{"compound": "wurtzite-derived beryllium silicon nitride", "system": "O(N) defect, Wyckoff position 4a at (0.08, 0.13, 0.38), chemical potentials most favourable to the defect", "method": "r2SCAN with HSE06 band edges", "defect formation energy at the valence band maximum (q = +1) [eV]": -2.27, "defect formation energy at the valence band maximum (q = 0) [eV]": 3.38, "defect formation energy at the valence band maximum (q = -1) [eV]": 8.26}
{"compound": "Bi3O2S3", "space_group": "I4/mmm, #139", "system": "Cl(O) defect", "method": "DD-RSH-CAM", "remark": "further charges may be stable", "donor level (1+/0) above Ev [eV]": 0.77, "donor ionization energy (1+/0) [eV]": 0.00}
{"compound": "zinc-blende ZnS", "space_group": "F-43m, #216", "method": "r2SCAN+rVV10", "average volume per atom [Å^3/atom]": 19, "experiment": "volume 19.78 Å³/atom (diffraction)"}
{"compound": "Sc3MgO", "space_group": "Pmmm", "method": "r²SCAN", "average volume per atom [Å^3/atom]": 19}
{"compound": "La4Ca3O9", "space_group": "Cc, #9", "method": "HSE", "theoretical electronic band gap [eV]": 5.4}
{"compound": "potassium tetraiodoaurate(001) surface", "space_group": "P21/c, #14", "system": "thickness t = 6.8 Å", "method": "GGA-PBEsol", "surface energy γ [J/m²]": 0.1}
{"compound": "La2Rh3IrGa4", "space_group": "P-4m2", "method": "r²SCAN", "unscreened Drude plasma frequency ħω_p [eV]": 4.36, "unscreened plasma energy (minimum over polarisation directions) [eV]": 3.33, "energy of the lowest plasmon mode [eV]": 13.92, "negative of the ratio of the real to the imaginary part of the permittivity at 633 nm": 0.01, "percentage of solar radiation absorbed by an opaque slab [%]": 42, "light transmittance τv of a 10 nm layer [%]": 25}
{"compound": "TaZrMg", "space_group": "Cmme, #67", "method": "r²SCAN", "real part ε1 of the complex permittivity for 633 nm light": -11, "optical dielectric constant (imaginary part, 633 nm)": 21}
{"compound": "K3CeY2Se6", "space_group": "C2/m", "method": "r2SCAN+rVV10", "magnetization [T]": 0.033}
{"compound": "Al3FeTa2", "space_group": "P63/mmc, #194", "method": "r2SCAN+SOC", "Ta orbital moment for magnetization along the c axis [μ_B]": -0.008, "Fe orbital moment for magnetization along the c axis [μ_B]": 0.142, "orbital magnetic moment of iron with spins along the a axis [μ_B]": 0.114}
{"compound": "TiCl2", "space_group": "Cmcm", "method": "r2SCAN+U+rVV10", "remark": "the magnetic order is undecided", "net spin moment [μB per atom]": 0.0}
{"compound": "UPbSr2S6", "space_group": "R3, #146", "method": "r2SCAN+rVV10", "sulfur 3p occupation number per atom": 4.7, "centroid of the occupied S 3p PDOS (E_VBM = 0) [eV]": -2.07}
{"compound": "tapiolite-(Mn) (manganese tantalate)", "method": "r2SCAN+U", "G [GPa]": 89, "Young's modulus (Y) [GPa]": 231}
{"compound": "V2MgO4", "space_group": "P1, #1", "method": "r2SCAN+U shifted to the HSE06 gap", "n∞": 2.09, "electronic contribution to the dielectric constant": 4.35, "refractive index n (λ = 589 nm)": 2.18, "zero-frequency electronic birefringence Δn(0)": 0.099, "Δn at 589 nm": 0.144, "direct-transition absorption onset at α = 1 × 10⁴ cm⁻¹ [eV]": 2.82}
{"compound": "Sn4PbS5", "space_group": "R-3m, #166", "system": "uniaxial [0001] strain of -1.2%", "method": "GGA-PBEsol", "elastic strain energy [meV/atom]": 0.594, "uniaxial stress σ (positive in tension) [GPa]": -0.625}
{"compound": "W2N3", "space_group": "Cm", "system": "Mn substituting for W (site 1 of 3), 1 in 12", "method": "HSE", "density of states N(E) averaged over approximately EF ± 0.4 eV [states/eV per atom]": 0.173}
{"compound": "Ga4SiO8", "space_group": "C2/m, #12", "system": "O(i) defect", "method": "HSE", "donor level (1+/0) above Ev [eV]": 1.89, "donor ionization energy (1+/0) [eV]": 2.70, "transition level (0/2-) above Ev [eV]": 2.21, "transition level (0/2-) below Ec [eV]": 2.38}
{"compound": "lanthanum iron borate", "space_group": "R32, #155", "system": "600 K", "method": "r2SCAN+U", "κL,a [W/(m·K)]": 2.4, "lattice thermal conductivity κl in the b direction [W/(m·K)]": 2.4, "κph ∥ c [W/(m·K)]": 2.0}
{"compound": "Ga5Ru6Ta", "space_group": "Cmmm, #65", "method": "r²SCAN", "absorptive part of the interband relative permittivity at 3 eV": 18, "absorptive part of the interband relative permittivity at 5 eV": 9.9}
{"compound": "CuCeNa2Cl8", "space_group": "P-1, #2", "method": "r2SCAN+rVV10 shifted to the HSE06 gap", "theoretical E_onset − Eg [eV]": 0.11, "α_dir(589 nm) [per μm]": 0.00, "ideal solar conversion efficiency of a 0.5 micron thick PV cell without phonon-assisted absorption [%]": 12.3}
{"compound": "Ga7Pt2Sc", "space_group": "I4/mmm, #139", "method": "r²SCAN", "G [GPa]": 45.2, "Young's modulus (Y) [GPa]": 119, "Poisson coefficient": 0.32, "density [g cm⁻³]": 8.88, "bulk modulus under hydrostatic loading [GPa]": 108, "AU": 0.34}
{"compound": "Ga7P3As3Sb", "space_group": "Imm2, #44", "method": "AM05", "hole effective mass (harmonic mean over directions) [mₑ]": 0.138}
{"compound": "strontium sulfite", "space_group": "P21/m, #11", "system": "600 K", "method": "r²SCAN", "median mean free path Λ of thermal energy carriers [nm]": 4.3, "median group speed of heat-conducting phonon modes [km s⁻¹]": 2.7, "median lifetime of heat-carrying phonons [ps]": 1.4}
{"compound": "Ga4Au7Ca3", "space_group": "C2/m, #12", "method": "r²SCAN", "σ_abs/V for a small spherical nanoparticle in water at λ = 400–700 nm [μm²/μm³]": 20, "σ_abs/V for a small spherical nanoparticle in water at λ = 700–1350 nm [μm²/μm³]": 4.5}